Computed values

HfZrMn4 (F-43m) by SevenNet-l3i5 (machine-learned potential) -> lowest zone-centre optic mode frequency (negative when imaginary) 120.7 cm⁻¹
CuPd9Co2 (#123) by DFT-r2SCAN -> plasma frequency ωp 5.74 eV, rms band velocity at the Fermi level 4.35 ×10⁵ m/s, figure of merit ρ0λ 8.31 ×10⁻¹⁶ Ω m², lowest plasma frequency ωp 5.21 eV, largest principal value of ωp 5.99 eV, resistivity–mean free path product along the best axis 7.41 ×10⁻¹⁶ Ω m²
Sn4Pa2O9 (#87) by DFT-r2SCAN -> volume per atom 18 Å³ per atom
Ti2TaS4Se2 (#156) by SevenNet-l3i5 (machine-learned potential) (remark: doubtful: it includes the strain energy of another functional's geometry) -> formation energy -1.0 eV per atom
Cu2ZnGe0.625Sn0.375S4 (I-42m), random alloy by DFT-r2SCAN -> avg. NN spacing (Ge–S) 2.27 Å, avg. NN spacing (Sn–S) 2.43 Å
MgAg3Ga2 (Cmmm) by DFT-r2SCAN -> absorptive part of the interband relative permittivity at 0.5 eV 61, absorptive part of the interband relative permittivity at 0.75 eV 45, absorptive part of the interband relative permittivity at 1 eV 34, absorptive part of the interband relative permittivity at 1.25 eV 23, absorptive part of the interband relative permittivity at 1.5 eV 25, absorptive part of the interband relative permittivity at 2 eV 17
Au5RhSc6 (#65) by DFT-r2SCAN -> real part of the dielectric function at 633 nm -3.6, imaginary relative permittivity (2nk) at 633 nm 5.7
alpha-quartz germania, defect pair of silicon at the germanium position and a germanium vacancy defect by DFT-r2SCAN (remark: Si_Ge–v_Ge(-4) may not be converged; Si_Ge–v_Ge can rearrange into a lower defect) -> metastable (3−/4−) level relative to the valence band maximum 3.42 eV
Cd2PuLaSb2O2 (#99) by DFT-r2SCAN -> conduction-band effective mass 5.70 m_e
IrAsBr2 (#156) by r²SCAN+rVV10 -> splitting of the top two valence bands 0.00 eV
Ni2PtCo3 (#141) by DFT-r2SCAN -> theoretical electronic band gap 0.0 eV
benitoite-type MgKP3O9 by DFT-r2SCAN -> P–O nearest-neighbor distance 1.49 Å, Mg–O nearest-neighbor distance 2.07 Å, K–O nearest-neighbor distance 2.78 Å
LaLi2NaP2 (#164) by DFT-r2SCAN -> mean on-site force constant Φii of Na 49 N/m, mean on-site force constant Φii of Li 48 N/m, mean on-site force constant Φii of La 104 N/m, mean on-site force constant Φii of P 89 N/m
Pd2LaSrGe4 (#38) by DFT-r2SCAN -> formation energy -0.8 eV per atom
nickel, +1% biaxial strain in the (110) plane by DFT-r2SCAN -> electronic density of states near the Fermi level (within about 0.2 eV) 1.424 states/eV per atom, mean Fermi velocity ⟨vF⟩ 3.200 10⁵ m/s, near-EF spin polarization -80.59 %, maximum site-projected spin moment 0.763 Bohr magnetons; vs lab value: unstrained Ni (Fm-3m): ordered moment 0.6 μB (for Ni, reduced to saturation at 0 K)
TaHf3C4 (#65) by DFT-r2SCAN -> average Bader volume of Hf 10.9 Å³, average Bader volume of Ta 11.2 Å³, average Bader volume of C 13.2 Å³